Computed values

According to HSE, Li<sub>2</sub>Mg<sub>3</sub>Si<sub>2</sub> [R3m] has a calculated direct band gap of 1.16 eV. According to HSE, BiGaO<sub>3</sub> [R3c] has a calculated direct band gap of 4.46 eV. At the HSE level, rock-salt NaF shows a calculated direct band gap of 8.64 eV. Experiment gives NaF (Fm-3m) a band gap of 11.5 eV (approximate value). At the HSE level, Cs<sub>3</sub>BO<sub>3</sub> [P6<sub>3</sub>/m] shows a calculated direct band gap of 3.08 eV. At the HSE level, GdCl3 [Cmcm] shows a calculated direct band gap of 4.83 eV. At the HSE level, CsSnAs [P63mc] shows a calculated direct band gap of 0.68 eV. According to HSEsol, CuZnBS<sub>3</sub> [Cc] has a calculated direct band gap of 3.53 eV and a mass density of 4.19 g cm⁻³. At the HSE level, TlFeS<sub>2</sub> [C2/m] shows a calculated direct band gap of 2.39 eV. At the HSE level, Cs2AuP [Cmcm] shows a calculated direct band gap of 1.43 eV. At the HSE level, CsPbAs [Imm2] shows a calculated direct band gap of 1.08 eV. At the HSE level, Li5OCl3 [P4/mmm] shows a calculated direct band gap of 7.09 eV. According to HSE, TiNF [Pbcm] has a calculated direct band gap of 2.41 eV and a mass density of 4.30 g cm⁻³. According to HSE, LuAgCu4S4 [P2/c] has a calculated direct band gap of 2.05 eV, a mass density of 6.28 g cm⁻³ and an energy relative to competing phases of 51 meV/atom. At the HSE level, Ca<sub>6</sub>Au<sub>2</sub>N<sub>3</sub>Cl [P-3m1] shows a calculated direct band gap of 1.46 eV. At the HSEsol level, Cs<sub>2</sub>P<sub>3</sub> [Fmmm] shows a calculated direct band gap of 1.38 eV and a mass density of 3.43 g cm⁻³. According to HSE, La(CN<sub>2</sub>)F [Cmcm] has a calculated direct band gap of 3.95 eV. According to HSE, chalcostibite CuSbS2 [Pnma] has a calculated direct band gap of 1.68 eV. Measurements on CuSbS2 (Pnma) find a smallest direct gap of 1.41 eV (orthorhombic chalcostibite, powder, UV-VIS-NIR diffuse reflectance). At the HSE level, ullmannite-type IrSbSe shows a calculated direct band gap of 2.06 eV. At the HSE level, Tl3GeTe3 [R-3] shows a calculated direct band gap of 1.13 eV. According to r²SCAN, CsI<sub>2</sub>Br [Pnma] has a calculated direct band gap of 2.26 eV. According to HSE, IrTeBr [P6<sub>3</sub>mc] has a calculated direct band gap of 2.30 eV. According to r2SCANh, CuGaO(PO4) [C2/c] has a calculated direct band gap of 3.23 eV and a mass density of 4.88 g cm⁻³. According to HSE, Lu2Ag2CdSe5 [C2/m] has a calculated direct band gap of 2.34 eV. At the r²SCAN level, CsRbS [P4/nmm] shows a calculated direct band gap of 2.59 eV.